Calculated properties

crystal & symmetry & measured & theory & volume [Å³/atom] \\
\hline
EuPd3B & Pm-3m & volume 14.78 Å³/atom (diffraction) & r²SCAN & 16.3 \\